[PBEsol] Zn2CdHgS4 in P-42m, #111: polycrystalline longitudinal sound velocity = 4.222 km/s, polycrystalline transverse sound velocity = 1.960 km/s, Debye temperature from elastic constants = 233.7 K
[r²SCAN, averaged at 300 K] AcAsO4 in I4_1/a, #88: direction-averaged hole mass = 5.94 m0
[r2SCAN] NaCuHfSeS2 in Cmcm, #63: magnetization M = 0.00 μB per atom
[PBEsol] InAl2Sb3 in P3m1, #156, at 1.5 GPa: lowest optical phonon frequency at Γ (imaginary shown as negative) = 32.16 cm⁻¹
[HSE06] TlYF6 in Amm2: ΔE_f = -3.03 eV per atom
[PBE] indium mononitride (InN), thin (11-20)-oriented layer, about 7 Å thick, with Ga for the outermost In: IP = 5.66 eV
[PBE] ordered Cd0.5Hg0.5S in P-4m2, #115, -0.75% biaxial strain in the (001) plane: E(ε) − E(0) = 0.450 meV per atom, mean biaxial stress (tension positive) = -0.329 GPa
[LAK] SrMg5P4 in I-4m2, #119: D_calc = 2.48 g/cc, energy relative to the most stable decomposition products = 123 meV per atom
[r²SCAN+U] manganese(II) chromate (MnCrO4) in P2/c, #13: D_calc = 4.58 g/cc, density of states at the Fermi level = 0.011 per eV per atom
[SevenNet-0 (machine-learned potential)] Ba2ZrSnO6 in P4/mmm, #123: K_0 = 146 GPa
[SevenNet-l3i5 (machine-learned potential)] TaZrC2 in P-6m2: mean atomic volume = 12.7 Å3/atom
[PBEsol] barium hexafluoroplumbate(IV) (BaPbF6) in R-3, #148: ΔE_f = -2.71 eV per atom
[PBE] anti-rutile dititanium nitride, +3.6% biaxial strain in the (001) plane, other dimensions held: average DOS within approximately ±0.2 eV of the Fermi level = 0.526 states/eV per atom, E(ε) − E(0) = 43.66 meV per atom, mean biaxial stress (tension positive) = 14.43 GPa
[PBEsol] SrCa2NSb in P4/mmm, #123: Debye temperature from elastic constants = 383.9 K
[PBEsol] ordered Al0.75Ga0.25P in P-43m, #215: D_calc = 2.796 g/cc, nearest-neighbor distance averaged over all atoms = 2.365 Å, unit-cell edge length a = 5.463 Å, Al–neighbour distance averaged over the 4 closest atoms = 2.366 Å, Ga–neighbour distance averaged over the 4 closest atoms = 2.364 Å
[PBEsol] rock-salt CaSe in Fm-3m: unit-cell edge length a = 5.876 Å, D_calc = 3.898 g/cc, nearest-neighbor distance averaged over all atoms = 2.938 Å, minimum first-shell coordination distance d_min of Ca = 2.938 Å, longest center-to-vertex distance in the Ca coordination polyhedron = 2.938 Å; vs measured: a = 5.912 Å (NaCl type), density = 3.77 g/cm³ (B1)
[PBEsol] In2PSb in P3m1: lowest optical phonon frequency at Γ (imaginary shown as negative) = 32.43 cm⁻¹
[PBE] ScCuGe in P-62m: mean atomic volume = 16.4 Å3/atom
[r2SCAN] NdFeN2 in P3_121, #152: D_calc = 6.64 g/cc, energy relative to the most stable decomposition products = -23 meV per atom
[PBEsol] Li2Zn2AsP in P-4m2, #115, 1 + 1 superlattice: ΔE_f = -0.52 eV per atom
[r2SCAN] Fe3Si in Pm-3m: modulus of rigidity = 79 GPa, Young's modulus = 205 GPa; vs measured: Fe3Si (Fm-3m): shear modulus = 88 GPa (experimental value quoted from Rausch and Kayser), Young's modulus = 203.07 GPa
[r2SCAN] ReAsTe in Pmn2_1, #31, no spin: modulus of rigidity = 106 GPa, Young's modulus = 254 GPa
[HSE06] LiLuO2 in Pbca, #61: magnetization M = 0.00 μB per atom
[PBEsol] CaZnC2O6 in R-3 (remark: without LO-TO splitting): ω_max(Γ) = 1414 cm⁻¹
[PBE] Sr2Ir2Al in C2/c, (11-1) surface: work function = 2.67 eV
[r²SCAN+rVV10] NaCaCl3 in Imm2: energy relative to the most stable decomposition products = 28 meV per atom
[PET-OMat-S (machine-learned potential)] GaBAs2 in R3m, +3% uniaxial strain along [0001]: mean atomic volume = 19.0 Å3/atom
[r2SCAN] TaIr2Al in P4/mmm, #123: lowest optical phonon frequency at Γ (imaginary shown as negative) = 104.4 cm⁻¹, c-axis resistivity due to electron-phonon scattering at 300 K = 8.049 uOhm cm, dimensionless electron–phonon coupling λ_el-ph = 0.711, electronic mean free path at T = 300 K = 18.38 nm
[r²SCAN+rVV10] Rb3Mo2I9 in R3m, #160: magnetisation μ_0M = 0.00 T
[r2SCAN] V3Fe3C in Fd-3m: D_calc = 6.90 g/cc, energy relative to the most stable decomposition products = 93 meV per atom, E_coh per atom = 5.30 eV per atom, density of states at the Fermi level = 0.72 per eV per atom
[PBEsol] sphalerite zinc monoselenide, +0.75% biaxial strain in the (001) plane (remark: without LO-TO splitting): ω_max(Γ) = 208 cm⁻¹; vs measured: unstrained ZnSe (zinc blende, F-43m): highest zone-centre phonon = 205 cm⁻¹ (powder, 300 K, Raman scattering)
[PBE] LiBaLaBeO4 in Cmc2_1, #36: mean atomic volume = 13.0 Å3/atom